First-principles data

r2SCAN gives AlAu4Ga2Sr (R-3m) a formation energy of -0.45 eV/atom.
r2SCAN gives ordered CrMnFeGe0.5Si0.5 (P-4m2) a magnetisation of 0.60 T and a spin polarisation at Fermi level of -55 %.
r2SCAN predicts that Ag4O4Si (P42/n) has a vibrational free energy (50 K) of 57 meV/atom, a vibrational free energy (100 K) of 53 meV/atom, a vibrational free energy (200 K) of 34 meV/atom, a vibrational free energy (298 K) of 8 meV/atom, a vibrational free energy (600 K) of -111 meV/atom and a vibrational free energy (1000 K) of -324 meV/atom.
r2SCAN gives As2PSc6Se3 (C2/m) a colour CIELAB (L*) of 60, a colour CIELAB (a*) of -1, a colour CIELAB (b*) of -6 and a colour CIELAB (C*) of 6.
r2SCAN with HSE06 band edges predicts that a hafnium interstitial (Hf_i) in ordered Hf0.25Ti0.75O2 (P-1) (remark: further charges may be stable) has a transition level above valence band (+3/+2) of 3.38 eV and a transition level below conduction band (+3/+2) of 0.68 eV.
r2SCAN+D3(BJ)-ATM predicts that Ba3Nb2O9Sr (P-3m1) has a volume of 15.5 Å³/atom. As measured, Ba3Nb2O9Sr (P63/mmc) has a volume of 16.33 Å³/atom (diffraction).
r2SCAN gives Ti3V2B6 (Cmmm) a permittivity at 633 nm (ε1) of 7.0 and a permittivity at 633 nm (ε2) of 20.
r2SCAN+U predicts that LiFeP3O9 (P212121) has an other spins edge below the valence band top of 1.65 eV and an other spins edge above the conduction band bottom of 0.38 eV.
r2SCAN gives FePd5Se (P4/mmm) a shear modulus of 50.0 GPa, a Young's modulus of 135 GPa, a Poisson ratio of 0.35, a density of 10.1 g/cm³, a hydrostatic bulk modulus of 151 GPa and a universal anisotropy index of 0.50.
r2SCAN gives K2NiF4-type CoF4K2 (I4/mmm) a largest atomic moment of 2.59 μB and a magnetisation of 0.00 T.
r2SCAN gives AlPd3 (I4/mcm) an absorption of a small sphere in water (400 to 700 nm) of 16 μm²/μm³ and an absorption of a small sphere in water (700 to 1350 nm) of 5.1 μm²/μm³.
HSE06 with spin–orbit coupling gives valence-band holes in Ba2F5O8Si2Y3 (Pba2) (remark: The holes are so heavy that they may hop rather than move in bands, which the calculation assumes) a Seebeck coefficient at 900 K (doping 1e+18 per cm³) of 791 μV/K, a Seebeck coefficient at 900 K (doping 1e+19 per cm³) of 592 μV/K, a Seebeck coefficient at 900 K (doping 1e+20 per cm³) of 394 μV/K and a Seebeck coefficient at 900 K (doping 1e+21 per cm³) of 193 μV/K.
r2SCAN gives CsCl-type RhY a shear modulus of 36.3 GPa, a Young's modulus of 98.7 GPa, a Poisson ratio of 0.36, a density of 7.99 g/cm³, a hydrostatic bulk modulus of 117 GPa and a universal anisotropy index of 0.00.
HISS predicts that CGe3Si4 (P3m1) has a volume of 18.2 Å³/atom.
r2SCAN with spin–orbit coupling predicts that valence-band holes in Li7Sn2 (Cmmm) (remark: The undoped crystal's own electrons and holes change the coefficient by 10 μV/K or more up to 10²⁰ per cm³ at 300 K, up to 10²¹ at 600 K and up to 10²¹ at 900 K, and the second set's often at heavier doping and lower temperature too. Those values, of which some even have their sign reversed, hang on the overlap, and on giving electrons and holes the same relaxation time. r2SCAN can close a real gap. HSE06 gives these bands no gap) has a highest power factor over relaxation time (900 K) of 0.0038 ×10¹⁰ W/(m K² s).
r2SCAN gives In3Y2Zn3 (Pmmm) a field gradient Vzz (Y) of -0.56 ×10²¹ V/m² and a field gradient's asymmetry (Y) of 0.77.